Simulation summary

[r2SCAN+rVV10] Hf2N4V in P63/mmc, hexagonal (remark: the magnetic order is undecided): maximum magnetic moment on an individual atom = 0.79 Bohr magnetons, net magnetization = 0.13 T, magnitude of the spin polarization at the Fermi level = 87 %, FM stabilisation energy against the most favourable competing order = 2 meV per magnetic atom
[DFT (r2SCAN)] Ca3La2O12Sb2Sr in P1, triclinic: electron polaron level depth (E_CBM − ε_pol) = 2.26 eV, stabilization energy due to electron self-trapping = 0.80 eV, self-trapping energy of a metal- or metalloid-centered electron polaron = 0.80 eV
[GW (G₀W₀@r2SCAN)] F6PbPd in R-3m, rhombohedral: calculated energy gap = 4.28 eV
[r2SCAN+U] CaFe2O6Sn in R3, rhombohedral: conduction-band effective mass parallel to the ab plane = 2.5 mₑ, electron m* (∥ c) = 12 mₑ
[r2SCAN+rVV10] HILi in Immm, orthorhombic: ΔEf = -0.88 eV atom⁻¹
[r2SCAN+U] AlCrLa2O6 in C2/m, monoclinic, T = 300 K: percentage ratio of third-order to harmonic forces under classical thermal sampling = 13, four-phonon share of heat-carrying phonon scattering in per cent = 11, percentage of lattice thermal conductivity from wave-like tunnelling = 10
[r2SCAN+rVV10] C26H30N12O8 in P-1: closest H–N contact distance = 1.01 angstrom, closest H–O contact distance = 1.02 angstrom, closest C–H contact distance = 1.08 angstrom, closest C–O contact distance = 1.22 angstrom, closest C–N contact distance = 1.33 angstrom
[DFT (PBEsol)] AlCu10Pt in P-62m, hexagonal, keeping the Cu10AlIn lattice (remark: doubtful): refractive index n (λ = 589 nm) = 1.794
[DFT (r2SCAN)] Ag2MoO5 in C2/c, monoclinic: m* of holes at 8° from the c-axis = 0.46 mₑ, mh* along b = 4.0 mₑ, m* of holes at 8° from the normal to (100) = 6.1 mₑ
[r2SCAN+rVV10] CaLa4S5 in I4/m, tetragonal: closest Ca–S contact distance = 2.83 angstrom, closest La–S contact distance = 2.92 angstrom
[DFT (r2SCAN)] CFe2P2Sc2 in C2/m, monoclinic: density of states at the Fermi level = 0.48 per eV per atom
[DFT (LDA)] AsGaNi5 in P4/mmm, tetragonal: calculated energy gap = 0.00 eV
[DFT (r2SCAN)] Ba3In4Ni4 in I-43m, cubic: absorption cross section per particle volume (C_abs/V) for a small sphere immersed in water, 400 to 700 nm = 23 μm²/μm³, absorption cross section per particle volume (C_abs/V) for a small sphere immersed in water, 700 to 1350 nm = 6.4 μm²/μm³
[r2SCAN with spin–orbit coupling] BaLu2O4 in Fd-3m, cubic, holes: thermoelectric power (TEP) at 600 K with doping of 1e+18 per cubic centimetre = 798 uV/K, thermoelectric power (TEP) at 600 K with doping of 1e+19 per cubic centimetre = 600 uV/K, thermoelectric power (TEP) at 600 K with doping of 1e+20 per cubic centimetre = 402 uV/K, thermoelectric power (TEP) at 600 K with doping of 1e+21 per cubic centimetre = 204 uV/K
[DFT (r2SCAN)] La2PdPt3Sn4 in P-4m2, tetragonal: mass density = 10.6 g/cm3
[hybrid DFT (HSE06)] Ca5Se4S in Immm, (105) surface, ending in Ca5Se4S over Ca5Se4S, from the bulk band edges: conduction band minimum below the vacuum level = 2.20 eV
[r2SCAN+rVV10 with HSE06 band edges] rhombohedral ZnPdF6(0001)/orthorhombic RuP2(010): Ev(ZnPdF6) - Ev(RuP2) = -2.30 eV, Ec(ZnPdF6) - Ec(RuP2) = 0.56 eV
[perturbation theory (r2SCAN)] beta-As2Mg3 in P-3m1, trigonal, temperature: 900, bands: hse06, carriers: electrons, doping: 19: ε∞ (AMSET input) = 8.9
[r2SCAN+rVV10] Ag2As4Sr3 in C2/m, monoclinic: shear modulus μ = 24.5 GPa, tensile modulus = 63.7 GPa, Poisson's coefficient ν = 0.30, mass density = 5.74 g/cm3, bulk modulus (K) = 49.6 GPa, universal anisotropy index (5G_V/GR + KV/KR − 6) = 0.85
[DFT (r2SCAN)] B6MoZr2 in P6/mmm, hexagonal: atomic volume = 9.7 Å³ per atom
[r2SCAN with spin–orbit coupling] ordered Mg0.5Cd0.5Te in P3m1, trigonal, holes (remark: The undoped crystal's own electrons and holes change the coefficient by 10 μV/K or more up to 10¹⁸ per cm³ at 900 K, and the second set's often at heavier doping and lower temperature too. Those values hang on the gap, and on giving electrons and holes the same relaxation time. r2SCAN usually makes a gap too narrow. HSE06 gives these bands a gap of 1.52 eV): thermoelectric power (TEP) at 300 K with doping of 1e+18 per cubic centimetre = 561 uV/K, thermoelectric power (TEP) at 300 K with doping of 1e+19 per cubic centimetre = 364 uV/K, thermoelectric power (TEP) at 300 K with doping of 1e+20 per cubic centimetre = 175 uV/K, thermoelectric power (TEP) at 300 K with doping of 1e+21 per cubic centimetre = 42 uV/K
[r2SCAN+rVV10] antiperovskite BiNSr3: electron DOS effective mass = 0.48 mₑ, CB effective density of states at 300 K = 8.5e+18 cm⁻³, energy difference between the first and second conduction bands = 0.00 eV, valence-band hole effective mass = 0.40 mₑ, density of states effective mass of holes = 0.72 mₑ, effective valence band density of states (300 K) = 1.5e+19 cm⁻³
[mBJ] Na4LiI5 in R-3m: calculated direct band gap = 5.484 eV
[r2SCAN-L] HgTe in F-43m, cubic: calculated energy gap = 0.00 eV; vs experimental value: band gap 0 eV (a semimetal, at an unstated temperature)